With r2SCAN meta-GGA, we obtain for Ca$_2$Ir$_3$PdSn$_4$ (P$\bar{4}$m2, tetragonal) a cell volume per atom of 22 Å³ per atom.
Calculations on Ag$_2$Cu$_3$PdSn$_2$ (Pm, monoclinic) with PET-OMat-S (machine-learned potential) yield a cell volume per atom of 17 Å³ per atom.
As measured, Ag2Se (P212121) has a volume of 19.80 Å³/atom (diffraction). With r2SCAN meta-GGA, we obtain for Ag2Se (Cmcm) (no spin) a cell volume per atom of 23 Å³ per atom.
With r2SCAN+U, we obtain for rhombohedral Rb2CeCu3F12 (R-3m) a cell volume per atom of 16 Å³ per atom.
Calculations on Ti$_4$InSiN$_2$ (P$\bar{6}$m2, hexagonal) with r2SCAN meta-GGA yield a cell volume per atom of 13 Å³ per atom.
Calculations on Sc$_3$PtAu$_2$ (P4/mmm, tetragonal) with DFT (PBEsol) yield a cell volume per atom of 18 Å³ per atom.
Calculations on Ti$_2$Ru (I4/mmm, tetragonal) with r2SCAN meta-GGA yield a cell volume per atom of 15 Å³ per atom.
Calculations on Ba$_2$PtTiO$_6$ (Fm$\bar{3}$m, cubic) with r2SCAN meta-GGA yield a cell volume per atom of 13 Å³ per atom.
With r2SCAN+rVV10, we obtain for MnSeAt (Pmmn, orthorhombic) a cell volume per atom of 29 Å³ per atom.
Calculations on AgCu$_5$Cl$_{12}$ (P$\bar{1}$, triclinic) with r2SCAN+rVV10 yield a cell volume per atom of 21 Å³ per atom.
With r2SCAN meta-GGA, we obtain for ordered WIn$_{0.5}$Ga$_{0.5}$O$_4$ (Imm2, orthorhombic) (at p = 1.5 GPa) a cell volume per atom of 11 Å³ per atom.
As measured, KLuMo2O8 (Pbcn) has a volume of 14.95 Å³/atom (100 K, diffraction). With r2SCAN meta-GGA, we obtain for KLuMo2O8 (Pbcn) a cell volume per atom of 15 Å³ per atom.
With r2SCAN+SOC, we obtain for K$_2$ThSnS$_4$ (P2/m, monoclinic) a cell volume per atom of 28 Å³ per atom.
Calculations on BaTeSe (Amm2, orthorhombic) with r2SCAN+rVV10 yield a cell volume per atom of 34 Å³ per atom.
Calculations on Ba2LuNbO6 (Fm-3m) with rSCAN yield a cell volume per atom of 15 Å³ per atom.
With r2SCAN meta-GGA, we obtain for EuGe(BO$_3$)$_2$ (R$\bar{3}$, rhombohedral) a cell volume per atom of 11 Å³ per atom.
Calculations on Sr$_4$Bi$_2$Se (I4/mmm, tetragonal) with MACE-MPA-0 (machine-learned potential) yield a cell volume per atom of 41 Å³ per atom.
With r2SCAN meta-GGA, we obtain for La$_{11}$Mn$_4$Ge$_6$ (C2/m, monoclinic) a cell volume per atom of 28 Å³ per atom.
With r2SCAN meta-GGA, we obtain for CeNF (R$\bar{3}$m, rhombohedral) a cell volume per atom of 14 Å³ per atom.
With r2SCAN meta-GGA, we obtain for Pd$_3$AgBi (P2$_1$/m, monoclinic) a cell volume per atom of 17 Å³ per atom.
With r2SCAN-L, we obtain for MgRuIn (Pmmm, orthorhombic) a cell volume per atom of 21 Å³ per atom.
With DFT (PBEsol), we obtain for PdAu (C2/m, monoclinic) a cell volume per atom of 16 Å³ per atom.
With r2SCAN+rVV10, we obtain for YSe$_2$Cl$_2$ (C2/m, monoclinic) a cell volume per atom of 30 Å³ per atom.
Calculations on AuInSn (P42/mmc) with r2SCAN meta-GGA yield a cell volume per atom of 24 Å³ per atom.